Calculated properties

PBEsol run on quaternary Heusler MnFeCoSi finished: shear modulus (Hill average) = 119.0 GPa, Young's modulus (Hill average) = 309.2 GPa, elastic constant C11 = 347.8 GPa, elastic constant C12 = 211.0 GPa, elastic constant C44 = 172.3 GPa, largest spin moment on one atom = 2.560 μB; vs experiment: ordered moment 2.22 μB (polycrystal, for Mn, 295 K, XMCD sum rules)
r2SCAN run on CoRh6Pt2 (C2/m, no. 12) finished: mean Bader basin volume (Co) = 10.1 Å³, mean Bader basin volume (Rh) = 13.9 Å³, mean Bader basin volume (Pt) = 15.6 Å³
r2SCAN+rVV10 and r2SCAN run on MgHg2S3 (Cmc2_1, no. 36) finished: elastic constant (C11) = 81.6 GPa, elastic constant (C12) = 52.4 GPa, elastic constant (C13) = 45.6 GPa, elastic constant (C22) = 82.1 GPa, elastic constant (C23) = 46.9 GPa, elastic constant (C33) = 96.0 GPa
HSE06 run on PrSc(BO3)2 (R-3, no. 148) (remark: 4f levels left out) finished: theoretical least direct gap = 6.42 eV